{"compound": "LaTiS3", "space_group": "Pnma", "method": "r2SCAN meta-GGA", "atomic volume [Å3/atom]": 20.4}
{"compound": "GeSiC2", "space_group": "R3m", "method": "DFT (PBEsol)", "atomic volume [Å3/atom]": 11.5}
{"compound": "Na2UO4", "space_group": "P2/m, No. 10", "method": "r2SCAN+rVV10", "atomic volume [Å3/atom]": 15.7, "lab value": "Na2UO4 (Pccn): volume 14.49 Å³/atom (diffraction)"}
{"compound": "LiNiVO4", "space_group": "P4322, No. 95", "method": "r2SCAN+U", "atomic volume [Å3/atom]": 9.8}
{"compound": "BaSr2Zn2", "space_group": "C2/m, No. 12", "method": "r2SCAN meta-GGA", "atomic volume [Å3/atom]": 38.7}
{"compound": "C6H10BrNPbS2", "space_group": "P-1, No. 2", "method": "r2SCAN+D3(BJ)", "atomic volume [Å3/atom]": 11.8}
{"compound": "ZnCoFe4O8", "space_group": "F-43m, No. 216", "method": "r2SCAN+U", "atomic volume [Å3/atom]": 10.8}
{"compound": "MnPtNi2", "space_group": "P4/mmm", "system": "at 2.5 GPa", "method": "DFT (PBEsol)", "atomic volume [Å3/atom]": 12.0}
{"compound": "NbRuNiAl", "space_group": "I-4m2, No. 119", "method": "HSE06 hybrid DFT", "atomic volume [Å3/atom]": 13.9}
{"compound": "Ca2RhPt3", "space_group": "R-3m, No. 166", "method": "r2SCAN meta-GGA", "atomic volume [Å3/atom]": 18.3}
{"compound": "MgPd4Sn5", "space_group": "C2/m, No. 12", "method": "r2SCAN meta-GGA", "atomic volume [Å3/atom]": 20.4}
{"compound": "3R-AgInO2", "method": "r2SCAN+D4", "atomic volume [Å3/atom]": 14.6, "lab value": "volume 14.63 Å³/atom (diffraction)"}
{"compound": "Ca2Au3Ga4Ge", "space_group": "P-4m2, No. 115", "method": "r2SCAN meta-GGA", "atomic volume [Å3/atom]": 20.1}
{"compound": "Hg3SnTe2F6", "space_group": "C2/m, No. 12", "method": "r2SCAN+rVV10", "atomic volume [Å3/atom]": 20.1}
{"compound": "ordered Hf0.5Zr0.5O2", "space_group": "I41md, No. 109", "method": "r2SCAN meta-GGA", "atomic volume [Å3/atom]": 11.2}
{"compound": "Y2In2Se3S3", "space_group": "P1, No. 1", "method": "DFT-LDA", "atomic volume [Å3/atom]": 24.5}